First-principles data

Compound, Space group, Method, Remark, Result, experiment
Ba₆PtO₅, C2/m, r²SCAN, -, minimum barium–oxygen bond distance d_min 2.62 Å; minimum barium–platinum bond distance d_min 3.03 Å, -
Nb5Mo, P4/mmm, GGA-PBEsol, -, bulk modulus B0 196 GPa, -
monolayer GeSe on Mo(110), -, r2SCAN+rVV10 with HSE06 band edges, "the sheet didn't stay whole; this method failed a lab check: a barrier's change between two contacts, against spectra", Schottky barrier height for electrons 1.141 eV; Schottky barrier height for holes 0.73 eV, -
orthorhombic Ca₂SnO₄(010) with a tetragonal Pd₄S(100) overlayer, -, r2SCAN+rVV10, -, minimum distance across the interface d_min 2.11 Å; dipole potential step across the interface 1.94 eV, -
GdScS₃, Pnma, r2SCAN shifted to the HSE06 gap, -, "RI at 589 nm (along a) 2.84; n (E ∥ b, λ = 589 nm) 2.76; refractive index for 589 nm light polarised parallel to the c-axis 2.77", -
V₆PtSb, Pm3̄, r²SCAN, -, mean Bader basin volume V_Bader of V 11.6 Å3; mean Bader basin volume V_Bader of Pt 22.9 Å3; mean Bader basin volume V_Bader of Sb 22.6 Å3, -
Y₉In₃N₂, P3̄m1, r²SCAN, -, ρλ figure of merit along the worst transport axis 40.3 ×10⁻¹⁶ Ω m²; charge-current spin polarization Pj 6 %, -
Y₂GaTe, Cmcm, r2SCAN+rVV10, -, magnetic moment 0.0 μ_B/atom, -
BaCaIr₂N₂, P4̄m2, PET-MAD-S 1.6 (machine-learned potential), -, lowest q = 0 optical phonon frequency ν_opt (minus sign if imaginary) 51.80 1/cm, -
Ag₂Ga₂Se₃S, C2, r2SCAN with spin–orbit coupling, "The undoped crystal's own electrons and holes change the coefficient by 10 μV/K or more up to 10¹⁸ per cm³ at 900 K, and the second set's often at heavier doping and lower temperature too. Those values hang on the gap, and on giving electrons and holes the same relaxation time. r2SCAN usually makes a gap too narrow. HSE06 gives these bands a gap of 1.61 eV", "conductivity-to-relaxation-time ratio (undoped, most conductive direction, 600 K) 0.00018 ×10¹⁸ per Ω m s; conductivity-to-relaxation-time ratio (undoped, most conductive direction, 900 K) 0.011 ×10¹⁸ per Ω m s; second-largest principal value of intrinsic σ/τ at 600 K 0.00016 ×10¹⁸ per Ω m s; second-largest principal value of intrinsic σ/τ at 900 K 0.010 ×10¹⁸ per Ω m s; electrical conductivity divided by relaxation time (undoped, third-best conducting axis, 600 K) 0.00016 ×10¹⁸ per Ω m s; electrical conductivity divided by relaxation time (undoped, third-best conducting axis, 900 K) 0.0099 ×10¹⁸ per Ω m s", -
LaY₂HfN₄, P2/m, r²SCAN, -, electron occupation of the 5d subshell per hafnium atom 2.0; band center ε_5d − EF of occupied Hf states -3.76 eV; electron occupation of the 2p subshell per nitrogen atom 4.1; band center ε_2p − EF of occupied N states -3.51 eV, -
Sn₃GeRuP₄, P1, HSE06, -, mean nearest-neighbour (NN) distance of tin for a coordination number of 4 2.557 Å, -
Sr2SnSeS3, Ama2, r2SCAN and r2SCAN+rVV10, signs depend on the cell's orientation, EO coefficient r42 3.24 pm/V; EO coefficient r23 2.56 pm/V; EO coefficient r13 -2.49 pm/V; EO coefficient r51 -1.61 pm/V; EO coefficient r33 1.47 pm/V, -
Cu2Au6Ga, P42/mnm, r²SCAN, -, formation enthalpy -0.1 eV atom⁻¹, -
CaTe₂O₅, P2₁/c, r²SCAN, -, low-frequency dielectric constant 13, "CaTe2O5 (phase not stated): static permittivity = 19.3 (ceramic, at 10 GHz)"
CaAs₂O₆, P3̄1m, "a hybrid's calculation of manganese's light (HSE06 ΔSCF on r2SCAN+U's structure, scaled to measurement)", -, Mn²⁺ photoluminescence (PL) energy 2.464 eV, -